Calculations on L10 PtZn [P4/mmm] with DFT (r2SCAN) yield a volume of 14 Å³ per atom. Experiment gives it a volume of 14.40 Å³/atom (diffraction). Calculations on KSc3Bi2Te2 [R-3m, #166] with DFT (PBEsol) yield a magnetic moment of 0.0 μB per atom. With r2SCAN+U, we obtain for NaFeAs2O7 [C2, #5] a density of 4.19 g/cm³ and an energy above competing phases of -12 meV/atom. Calculations on LaAlH6 [R-3m, #166] with r2SCAN+rVV10 yield a formation energy of -0.4 eV per atom. Calculations on CaZn2Sb2 [P-3m1, #164] (+2% biaxial strain parallel to (0001)) with DFT (PBEsol) yield a calculated band gap of 0.0 eV. In experiments on unstrained CaZn2Sb2 (P-3m1), the band gap is 0.26 eV (polycrystal, thermal gap from the Seebeck maximum). Calculations on RbCuCd(CN)4 [I-4m2, #119] with DFT (r2SCAN) yield a volume of 23 Å³ per atom. With hybrid DFT (HSE06), we obtain for Cs3K(TeO3)2 [P-3m1, #164] a calculated band gap of 4.6 eV. Calculations on W2Se3S [P-6m2, #187] with r2SCAN+D4 yield a formation energy of -0.7 eV per atom. With DFT (r2SCAN), we obtain for Li2ThIn [Fm-3m] a density of 7.06 g/cm³, an energy above competing phases of 90 meV/atom, a cohesive energy of 3.05 eV/atom and a states at Fermi level of 0.39 per eV per atom. With DFT (PBEsol), we obtain for AgIr2S4 [Fd-3m] a volume of 18 Å³ per atom. With DFT (PBE), we obtain for MgPt2Al2 [P-3m1, #164] (wavelength: 633, thickness: 10) a least plasma energy over polarisations of 5.89 eV, a reflectance at 633 nm of 44 %, a plasmonic quality −ε1/ε2 at 633 nm of 0.14, a lightness L* of 72, a redness a* of -2 and a yellowness b* of -9. With DFT (r2SCAN), we obtain for TmZn2 [Imma, #74] a bulk modulus of 80 GPa. With DFT (PBEsol), we obtain for MnFe [P4/mmm, #123] (remark: doubtful) a density of states within about 0.2 eV of the Fermi level of 1.503 states/eV per atom and a mean Fermi velocity of 3.208 10⁵ m/s. With DFT (r2SCAN), we obtain for Na2C2 (sodium carbide) [I4_1/acd, #142] a magnetic moment of 0.0 μB per atom. Calculations on CsGdS4 [P4/nbm, #125] with r2SCAN+rVV10 yield a formation energy of -1.5 eV per atom. Calculations on K2Tl2V2O7 [P-3m1, #164] with DFT (r2SCAN) yield a holes' distance to the next band at their edge of 0.89 eV, an electrons' least distance to the next band, among the states near their edge of 0.00 eV, a holes' least distance to the next band, among the states near their edge of 0.79 eV, a distance from the electrons' edge to the other spin's of 0.00 eV and a distance from the holes' edge to the other spin's of 0.00 eV. With DFT (r2SCAN), we obtain for LiTa2C3 [C2/m] a formation energy of -0.1 eV per atom. With r2SCAN, for the best-conducting or the mean polarisation, we obtain for LiMgCdIn [F-43m, #216] an energy of the lowest plasmon for the best-conducting or the mean polarisation of 10.36 eV. With DFT (r2SCAN), we obtain for Np2Zr3Si4 [P6_3/mcm, #193] a formation energy of -0.7 eV per atom. With DFT (PBE), we obtain for BaGdF5 (barium gadolinium fluoride) [C2/c, #15] a formation energy of -4.0 eV per atom. Calculations on CsSnSb [Imm2, #44] with hybrid DFT (HSE06) yield a calculated least direct gap of 1.26 eV. Calculations on Ta2O3I4 [C2/m] with r2SCAN+rVV10 yield a volume of 27 Å³ per atom. With DFT (r2SCAN), we obtain for LaAu2Sn [R-3m, #166] a shear modulus of 21.8 GPa and a Young's modulus of 60 GPa. Calculations on RbBiO2 [Ima2, #46] with HSE06 with spin-orbit coupling yield a share of the conduction edge's spins on one axis in HSE06 of 90 %, a spin splitting at the conduction edge in HSE06 of 26 meV, a band gap with spin-orbit coupling in HSE06 of 2.49 eV, a share of the valence edge's spins on one axis in HSE06 of 72 %, a spin splitting at the valence edge in HSE06 of 86 meV and a Rashba coefficient of the conduction edge in HSE06 of 0.65 eV Å. Calculations on PbIF [P4/nmm] with hybrid DFT (HSE06) yield a calculated least direct gap of 2.63 eV. With PBEsol on HSE06 bands with spin–orbit coupling, we obtain for zinc-blende AlP [F-43m] (-1.5% biaxial strain in the (001) plane) an electron mobility at 300 K (mean over directions) of 608.4 cm²/(V s), an electron mobility at 300 K (in the strained plane, on average) of 530.4 cm²/(V s), an electron mobility at 300 K (normal to the strained plane) of 764.2 cm²/(V s), a hole mobility at 300 K (mean over directions) of 152.0 cm²/(V s), a hole mobility at 300 K (in the strained plane, on average) of 159.4 cm²/(V s) and a hole mobility at 300 K (normal to the strained plane) of 137.1 cm²/(V s). As measured, unstrained AlP (zincblende, F-43m) has an electron mobility of 80 cm²/(V s) (300 K, high-purity). With DFT-LDA, we obtain for Fe3Co [Cmmm, #65] (under uniaxial strain of -1.5% in the [001] direction) a volume of 10 Å³ per atom. Calculations on CsSb4F13 [C2, #5] with DFT (r2SCAN) yield a volume of 18 Å³ per atom. Measurements on CsSb4F13 (I4/m) find a volume of 17.51 Å³/atom (diffraction). With r2SCAN+rVV10, we obtain for BeGaAlTe4 [I-4, #82] a volume of 29 Å³ per atom. With DFT (PBEsol), we obtain for 2H-aluminum nitride a shear modulus (Hill average) of 119.8 GPa, a Young's modulus (Hill average) of 300.1 GPa, an elastic constant C11 of 381.3 GPa, an elastic constant C12 of 137.7 GPa and an elastic constant C13 of 107.4 GPa. When it is measured, the shear modulus is 131 GPa, the Young's modulus is 320 GPa (ceramic, hot isostatically pressed), the C11 is 410 GPa (wurtzite, 300 K), the C12 is 140 GPa (hexagonal, single crystal, extracted by fitting measured SAW data, surface acoustic wave velocities) and the C13 is 100 GPa. With DFT (r2SCAN), we obtain for Na2CdBi [Fm-3m, #225] a share of sunlight that a flat surface absorbs of 38 %, a plasmonic quality −ε1/ε2 at 300 nm of 0.12, a reflectance at 300 nm of 33 %, a transmittance of daylight through a film 10 nm thick of 29 %, a contrast of the reflectance between polarisations at 300 nm of 0 points and a ratio of the second-greatest to the greatest of the three principal plasma energies of 1. Calculations on AgHgSBr [Pmma, #51] with DFT (PBE) yield a volume of 28 Å³ per atom. When it is measured, the volume is 26.49 Å³/atom (diffraction).